Calculations on monoclinic SiO₂ (C2/c) with PBEsol yield a volume per atom of 12.1 Å³ per atom. In experiments on SiO2 (P3221), the volume is 12.56 Å³/atom (diffraction).
With r²SCAN, we obtain for tetragonal cesium gadolinium telluride CsGdTe₄ (P4/nbm) a volume per atom of 38.2 Å³ per atom.
With r2SCAN+rVV10, we obtain for monoclinic Mg₃Si₄O₁₀F₂ (Cc) a volume per atom of 11.6 Å³ per atom.
Calculations on scheelite-type ReRbO₄ with r2SCAN+rVV10 yield a volume per atom of 18.1 Å³ per atom.
Calculations on tetragonal NbSiSe (P4/nmm) (biaxially strained by +1.6% in the (001) plane) with r2SCAN+D3(BJ) yield a volume per atom of 18.4 Å³ per atom.
With HISS+SOC, we obtain for Ti2Te (P63/mmc) a volume per atom of 19.5 Å³ per atom.
Calculations on HfSiC2 (P63mc) (at 10 GPa) with r²SCAN yield a volume per atom of 12.4 Å³ per atom.
Calculations on trigonal actinium scandium gold germanide AcScAu₂Ge₂ (P3̄m1) with r²SCAN yield a volume per atom of 22.1 Å³ per atom.
Calculations on HfTiGe (P4/nmm) with PET-MAD-S 1.6 (machine-learned potential) yield a volume per atom of 17.7 Å³ per atom.
With r²SCAN, we obtain for orthorhombic La-Rh-Ir compound La₄Rh₂Ir (Fdd2) a volume per atom of 28.6 Å³ per atom.
Calculations on monoclinic Pt₄SiGe₃ (Pm) with PBEsol yield a volume per atom of 15.9 Å³ per atom.
Calculations on MoNi2Rh6 (C2/m) with r²SCAN yield a volume per atom of 13.2 Å³ per atom.